compound; symmetry; theory; remark; result; experiment
monoclinic Tl5SrTiNbSe8; No. 4; HSE06 hybrid DFT; -; "calculated direct band gap 2.37 eV; calculated energy gap including spin-orbit interaction 2.25 eV"; -
double perovskite barium indium niobate; -; HSE06 hybrid DFT; -; "calculated direct band gap 5.25 eV; crystallographic density Dx 6.76 g/cc; formation energy with respect to competing phases -55 meV per atom"; -
monoclinic CrNpOS2; No. 12; HSE06 hybrid DFT; -; calculated direct band gap 1.01 eV; -
cubic MoSCl; No. 216; HSE06 hybrid DFT; -; "calculated direct band gap 1.83 eV; calculated energy gap including spin-orbit interaction 1.78 eV"; -
tetragonal silver indium diselenide; -; r2SCANh; -; "calculated direct band gap 0.97 eV; calculated energy gap including spin-orbit interaction 0.92 eV; crystallographic density Dx 5.65 g/cc; formation energy with respect to competing phases -41 meV per atom"; band gap = 1.24 eV (chalcopyrite), band gap = 1.2 eV (chalcopyrite, direct), density = 5.81 g/cm³ (chalcopyrite, X-ray)
orthorhombic Al5Sb3Te3; No. 17; HSE06 hybrid DFT; -; "calculated direct band gap 1.63 eV; calculated energy gap including spin-orbit interaction 1.46 eV"; -
monoclinic NaTl2NpCl8; No. 10; HSE06 hybrid DFT; -; calculated direct band gap 0.31 eV; -
tetragonal Gd3Lu4ScH8O8; No. 81; HSE06 hybrid DFT; -; "calculated direct band gap 4.47 eV; calculated energy gap including spin-orbit interaction 4.17 eV"; -
Zr2Ru4SnGe; P4/mmm; HSE06 hybrid DFT; -; calculated direct band gap 0.56 eV; -
Ca2CuO3; Immm; r2SCAN meta-GGA; -; calculated direct band gap 1.35 eV; -
orthorhombic CsBaAsS4; No. 62; HSE06 hybrid DFT; -; "calculated direct band gap 2.88 eV; calculated energy gap including spin-orbit interaction 2.88 eV"; smallest direct gap = 2.97 eV (orthorhombic, TlEuPS4 type, powder, 300 K, UV-vis diffuse reflectance), band gap = 2.91 eV (orthorhombic, TlEuPS4 type, powder, 300 K, UV-vis diffuse reflectance)
LiTa3O8; C2/c; HSE06 hybrid DFT; -; "calculated direct band gap 5.08 eV; calculated energy gap including spin-orbit interaction 4.96 eV; calculated minimum vertical band gap in the presence of SOC 5.06 eV"; -
trigonal YHfIrO6; No. 163; HSE06 hybrid DFT; -; calculated direct band gap 1.53 eV; -
monoclinic BSeF; No. 11; HSE06 hybrid DFT; -; "calculated direct band gap 3.15 eV; calculated energy gap including spin-orbit interaction 2.96 eV"; -
monoclinic NaBa3Pu2O9; No. 8; HSE06 hybrid DFT; -; calculated direct band gap 2.56 eV; -
Hg2OsCl8; C2/m; HSE06 hybrid DFT; -; calculated direct band gap 2.35 eV; -
triclinic (C2H6)(CH4)(HCl)2(PCl2F); No. 1; HSE06 hybrid DFT; -; calculated direct band gap 6.16 eV; -
RbHg(OCN)3; Pnma; r2SCAN meta-GGA; -; "calculated direct band gap 3.87 eV; calculated energy gap including spin-orbit interaction 3.75 eV"; -
monoclinic K3Dy2YTe6; No. 12; HSE06 hybrid DFT; 4f levels left out; "calculated direct band gap 2.62 eV; calculated energy gap including spin-orbit interaction 1.63 eV; calculated minimum vertical band gap in the presence of SOC 2.49 eV"; -
trigonal KLiHfCl6; No. 163; HSE06 hybrid DFT; -; "calculated direct band gap 5.78 eV; calculated energy gap including spin-orbit interaction 5.66 eV; calculated minimum vertical band gap in the presence of SOC 5.69 eV"; -
rhombohedral TlSmS2; No. 166; HSE06 hybrid DFT; 4f levels left out; "calculated direct band gap 3.08 eV; calculated energy gap including spin-orbit interaction 2.18 eV"; -
tetragonal RbTlPbF4; No. 107; r2SCAN meta-GGA; -; "calculated direct band gap 3.82 eV; calculated energy gap including spin-orbit interaction 3.55 eV"; -
tetragonal BeTaBO5; No. 129; HSE06 hybrid DFT; -; calculated direct band gap 5.71 eV; -
monoclinic LiLa(CN2)2; No. 11; GW (G0W0@r2SCAN); -; "calculated direct band gap 5.26 eV; quasiparticle weight at the valence band maximum 0.78; quasiparticle renormalization factor Z at the CBM 0.82; calculated energy gap including spin-orbit interaction 5.08 eV; calculated minimum vertical band gap in the presence of SOC 5.27 eV"; -
antifluorite disodium selenide; -; r2SCAN+rVV10; -; calculated direct band gap 2.63 eV; -
tetragonal BaCdPF; No. 129; HSE06 hybrid DFT; -; "calculated direct band gap 1.86 eV; crystallographic density Dx 5.52 g/cc; formation energy with respect to competing phases 7 meV per atom"; -
orthorhombic TiTeO4; No. 33; r2SCANh; -; "calculated direct band gap 3.19 eV; calculated energy gap including spin-orbit interaction 3.17 eV; crystallographic density Dx 5.56 g/cc; formation energy with respect to competing phases 112 meV per atom"; -
trigonal Ra3Rh2H12; No. 164; HSE06 hybrid DFT; -; "calculated direct band gap 4.26 eV; calculated energy gap including spin-orbit interaction 3.98 eV; calculated minimum vertical band gap in the presence of SOC 4.13 eV"; -
tetragonal GdYO2Cl2; No. 99; HSE06 hybrid DFT; -; calculated direct band gap 6.32 eV; -
Ba2TeCl2; P-3m1; HSE06 hybrid DFT; -; "calculated direct band gap 4.02 eV; calculated energy gap including spin-orbit interaction 3.48 eV; calculated minimum vertical band gap in the presence of SOC 3.83 eV"; -
trigonal BiSiBO5; No. 144; HSE06 hybrid DFT; -; calculated direct band gap 5.43 eV; -
orthorhombic SrNdAgSe2S; No. 63; r2SCAN+rVV10; 4f levels left out; calculated direct band gap 2.03 eV; -